DFT results

Task: estimate the r2SCAN + spin-orbit coupling result for p-type carriers in ZrSiS (zirconium silicon sulfide) (P4/nmm) (remark: The undoped crystal's own electrons and holes change the coefficient by 10 μV/K or more up to 10²⁰ per cm³ at 300 K, up to 10²¹ at 600 K and up to 10²¹ at 900 K, and the second set's often at heavier doping and lower temperature too. Those values hang on the overlap, and on giving electrons and holes the same relaxation time. r2SCAN can close a real gap).
Answer: Seebeck coefficient at 600 K and a carrier concentration of 1e+20 cm⁻³ 24 μV/K

Q: What does r²SCAN give for CaGeO3 perovskite (Pnma)?
A: The mean atomic volume is 10.4 Å3/atom.
Experiment gives it a volume of 10.32 Å³/atom (diffraction).

Task: estimate the r2SCAN+U result for Mg3ZnV8O16 (C2).
Answer: m*<sub>h</sub> (22° off [101]) 4.1 m_0, m*<sub>h</sub> (22° off [10−1]) 4.2 m_0 and b-axis hole effective mass 15 m_0

Q: What does r²SCAN give for tetragonal lead titanate (P4mm)?
A: The magnetic moment per atom is 0.00 μ_B/atom.

Task: estimate the r2SCAN with HSE06 band edges result for a vacant oxygen site (VO) in SrB<sub>2</sub>O<sub>4</sub> (strontium metaborate) (Pbcn) (position 8d, fractional coordinates 0.09, 0.24, 0.59, growth limit with the lowest E<sub>form</sub> for this defect).
Answer: midgap formation energy 1.98 eV

Task: estimate the r²SCAN result for YHfPt4Si2 (Amm2).
Answer: imaginary part of the dielectric constant due to interband transitions at 0.5 eV 25, imaginary part of the dielectric constant due to interband transitions at 0.75 eV 17, imaginary part of the dielectric constant due to interband transitions at 1 eV 13, imaginary part of the dielectric constant due to interband transitions at 1.25 eV 15, imaginary part of the dielectric constant due to interband transitions at 1.5 eV 15 and imaginary part of the dielectric constant due to interband transitions at 2 eV 19

Q: What does HSE give for the nitrogen–vacancy complex (NO–VO) in HfZrO<sub>4</sub> (HZO) (Pc) (ordered arrangement of the alloy atoms) (remark: the host may rearrange around N_O–v_O(+7); N_O–v_O(+7) may not be converged; the host may rearrange around N_O(+7); N_O(+7) may not be converged; a level of N_O–v_O may be missing)?
A: The complex binding energy (isolated defects minus complex) for Fermi level at the host's own trapped hole's level is -0.77 eV.

Q: What does r2SCAN+rVV10 shifted to the HSE06 gap give for C10H10Br8N2Sn (P-1)?
A: The lowest photon energy with direct absorption coefficient α<sub>dir</sub> ≥ 1 μm⁻¹ is 3.39 eV, the calculated blueshift of the absorption onset from the bandgap is 0.18 eV, the lowest photon energy with direct absorption coefficient α<sub>dir</sub> ≥ 10 μm⁻¹ is 3.79 eV, the direct optical absorption coefficient α at λ = 589 nm is 0.00 per μm and the photovoltaic efficiency limit of a 0.5 μm film from direct optical transitions is 1.8 %.

Task: estimate the r²SCAN result for AgRu<sub>2</sub>Sc<sub>8</sub> (Imm2).
Answer: bare intraband plasma frequency ħω_p 1.78 eV, minimum unscreened plasma energy over polarizations 1.25 eV, energy of the lowest-lying plasmon 12.32 eV, total solar absorptance of an opaque surface 48 %, fraction of daylight transmitted by a 10-nm-thick film 24 % and hyperbolic spectral bandwidth Δ(ħω) 0.00 eV

Q: What does r²SCAN give for the (010) facet of AuRbS<sub>3</sub> (C2/c)?
A: The E<sub>vac</sub> − E<sub>VBM</sub> is 4.68 eV.

Task: estimate the r²SCAN result for Au<sub>2</sub>BaMg<sub>4</sub> (P4<sub>2</sub>/mnm).
Answer: calculated E<sub>g</sub> (with SOC) 0.00 eV

Q: What does r²SCAN give for HfMoN<sub>4</sub>Zr<sub>2</sub> (P-6m2)?
A: The enthalpy of formation is -1.41 eV atom⁻¹.

Task: estimate the HSE result for CuV2O6 (P-1) (+2% uniaxial strain along [001], other dimensions held).
Answer: average nearest-neighbor distance 1.722 angstrom, minimum first-shell coordination distance d<sub>min</sub> of O 1.630 angstrom and longest O–X distance (X = first-shell neighbor) 1.993 angstrom

Task: estimate the r²SCAN result for AgMg<sub>4</sub>Zn (I422).
Answer: ⟨q<sub>Bader</sub>⟩(Mg) 1.17 e, ⟨q<sub>Bader</sub>⟩(Ag) -2.60 e and ⟨q<sub>Bader</sub>⟩(Zn) -2.07 e

Q: What does r2SCAN+rVV10 give for LaPtSb (P6<sub>3</sub>/mmc)?
A: The 5s orbital population per Sb atom (occupied states) is 1.5, the centre of gravity of the occupied Sb 5s states with respect to the Fermi energy is -10.13 eV, the 5p orbital population per Sb atom (occupied states) is 3.6 and the centre of gravity of the occupied Sb 5p states with respect to the Fermi energy is -3.30 eV.

Task: estimate the r²SCAN result for CrSi<sub>2</sub>W (P4mm).
Answer: small-sphere absorption in water over the 400–700 nm range 11 μm²/μm³ and small-sphere absorption in water over the 700–1350 nm range 3.8 μm²/μm³

Q: What does HSE12 give for Cd substituting for Ca in CaF2 (Fm-3m) (1 in 16)?
A: The calculated max. energy gap near E<sub>F</sub> is 9.052 eV and the calculated energy separation between the highest filled and lowest empty states is 9.052 eV.
Experimentally, undoped CaF2 (fluorite, Fm-3m) has a band gap of 12.2 eV (low temperature).

Task: estimate the r2SCAN+U result for Ni2PtF8 (C2/m) (remark: without LO-TO splitting).
Answer: highest optical phonon frequency at Γ 620 cm-1

Q: What does r²SCAN give for Pd8Al2Se (C2/m)?
A: The small-sphere absorption in water over the 400–700 nm range is 18 μm²/μm³ and the small-sphere absorption in water over the 700–1350 nm range is 6.0 μm²/μm³.

Q: What does r2SCAN with HSE06 band edges give for the interface between RhSi and CdSe(0001) (remark: this method failed a lab check: a barrier's change between two contacts on one III–V crystal; this method failed a lab check: a barrier's change between two nitrides or other such compounds on Si or Ge)?
A: The electron injection barrier is -0.16 eV and the hole injection barrier is 1.58 eV.

Q: What does r²SCAN give for Bi<sub>2</sub>WO<sub>6</sub> (bismuth tungstate) (P4<sub>2</sub>/mnm)?
A: The mean atomic volume is 14.6 Å3/atom.
In experiments on Bi2WO6 (Pca21), the volume is 13.55 Å³/atom (diffraction).

Task: estimate the r²SCAN result for Fe<sub>13</sub>Zn<sub>3</sub> (Amm2).
Answer: average atomic basin volume of iron from Bader analysis 12.0 Å³ and average atomic basin volume of zinc from Bader analysis 12.5 Å³

Q: What does GGA-PBEsol give for HfCoGe2 (P4/nmm) (+3% biaxial strain in the (110) plane) (remark: without LO-TO splitting)?
A: The highest optical phonon frequency at Γ is 305 cm-1.

Task: estimate the r2SCAN+rVV10 result for Ni<sub>3</sub>Sr<sub>2</sub> (P-3m1).
Answer: layer thickness between outermost atomic planes 4.73 angstrom, strain ε of the layer when freed from the bulk 0.3 %, centre-to-centre layer separation in the crystal 8.64 angstrom and nearest atom-pair distance across the interlayer gap 4.49 angstrom